Calculated properties

[DFT (r2SCAN)] Al3Be8Tc (P3m1): average Bader charge of Tc = -4.33 e, average Bader charge of Al = 1.10 e
[r2SCAN+rVV10] YGa2(0001) [P6/mmm] on top of ZrO2(100) [Pca21]: shortest distance across the interface = 2.14 Å, interface dipole barrier = -0.31 eV
[r2SCAN shifted to the HSE06 gap] Ba3H5I (Cmcm): a-axis refractive index at 589 nm = 2.07, refractive index for 589 nm light polarised parallel to the b-axis = 2.08, n (E ∥ c, λ = 589 nm) = 2.08
[r2SCAN with spin–orbit coupling] Fe4Ta3Ti (P4/mmm): μ_orb of Ti (spins ∥ c) = -0.009 μ_B
[DFT (r2SCAN)] CaYO4B (Pnma): boron electric field gradient (Vzz) = 2.73 ×10²¹ V/m², B quadrupolar asymmetry parameter ηQ = 0.01, B quadrupolar coupling constant CQ (absolute value) = 2.68 MHz, max. NQR freq. (B) = 1.34 MHz
[r2SCAN+rVV10 with HSE06 band edges] 1L-PtSeTe/1L-MoSeS (remark: this method failed a lab check: barrier for holes): VBO (MoSeS − PtSeTe) = -1.336 eV
[r2SCAN, on the structure from r2SCANh, of the electrons alone, at long wavelengths] Al2Ga2Sb3As (P-4m2): n_r2SCAN = 3.450, birefringence calculated with r²SCAN = 0.019
[r2SCAN+rVV10] CdSe(111)A [F-43m] on top of Bi2Te2S(0001) [R-3m]: work of interfacial separation = 0.348 J m-2, shortest distance across the interface = 3.22 Å
[DFT (r2SCAN)] Ce3LaN4 (Cmmm): formation energy from the elements = -1.7 eV atom⁻¹
[DFT (r2SCAN)] Ti2CeO6 (C2/c): bulk modulus B0 = 148 GPa
[r2SCAN+rVV10] monolayer BiOBr on Nb(110): unrelaxed W_sep = 0.700 J m-2, interfacial spacing = 2.74 Å, contact work function = 4.69 eV, sheet-induced vacuum level shift = -0.471 eV
[r2SCAN+rVV10] PtPdTe4 (P2/m): theoretical band gap including spin-orbit coupling = 0.00 eV
[DFT (r2SCAN)] RuHf0.267Si0.733 (Pm-3m), random mixed crystal: formation energy from the elements = -0.7 eV atom⁻¹
[r2SCAN+rVV10] PdRh2Te6 (C2/m): elastic stiffness constant C44 = 26.4 GPa, elastic stiffness constant C55 = 43.5 GPa, elastic stiffness constant C66 = 30.2 GPa, elastic stiffness constant C15 = -13.8 GPa, elastic stiffness constant C25 = 1.1 GPa, elastic stiffness constant C35 = -11.7 GPa
[r2SCAN+rVV10] ordered Ga0.25Al0.75P (P3m1), temperature: 300, grain: 20: c-axis κ_lat at 300 K from first-principles Boltzmann transport (r²SCAN) = 37.60 W/mK
[DFT (r2SCAN)] Th(BH4)3 (Fm-3c): 6d-projected local density of states at the Fermi level per eV per thorium atom = 1.52, 5f-projected local density of states at the Fermi level per eV per thorium atom = 1.60, 2p-projected local density of states at the Fermi level per eV per boron atom = 0.22, 1s-projected local density of states at the Fermi level per eV per hydrogen atom = 0.010
[r2SCAN+rVV10] Pd(111) on Al-ended Ta2AlC(0001) (211 MAX structure): interfacial separation = 2.04 Å
[DFT (r2SCAN)] ZrGaAl (P-6m2): spectral position of the reflectivity minimum = 430 nm, reflectance at the dip = 46 %
[DFT (r2SCAN)] Co5V3 (Cmmm): μ0M = 0.59 T, spin polarization ratio at the Fermi level = 61 %
[DFT (r2SCAN)] Zn2RhHf3 (P4/mmm): absorptive part of the interband relative permittivity at 0.5 eV = 56, absorptive part of the interband relative permittivity at 0.75 eV = 39, absorptive part of the interband relative permittivity at 1 eV = 28, absorptive part of the interband relative permittivity at 1.25 eV = 25, absorptive part of the interband relative permittivity at 1.5 eV = 29, absorptive part of the interband relative permittivity at 2 eV = 25
[DFT (r2SCAN)] ZnHg2MgTe4 (R3m), ordered, space group R3m, 40% unlike pairs: V/N = 33 Å³ per atom
[DFT (r2SCAN)] NbRu2Si (P4/mmm): bare conduction-electron plasma energy Ep = 5.90 eV, smallest principal Drude plasma energy ħω_p = 3.11 eV, αs (opaque sample) = 43 %, light transmittance τv of a 10 nm layer = 19 %, width of the hyperbolic frequency range = 0.30 eV, mean imaginary part of the interband dielectric function from 800 to 2500 nm = 17
[HSEsol] delafossite AgInO2 (R-3m), +2.4% uniaxial strain along [1-100] (remark: without LO-TO splitting): highest-frequency Γ mode without LO–TO splitting = 633 cm^-1 [experimental value: unstrained AgInO2 (3-layer polytype, R-3m): highest zone-centre phonon 614 cm⁻¹ (powder, Raman)]
[hybrid DFT (HSE06)] Y2GeTe (R-3m): theoretical band gap including spin-orbit coupling = 0.00 eV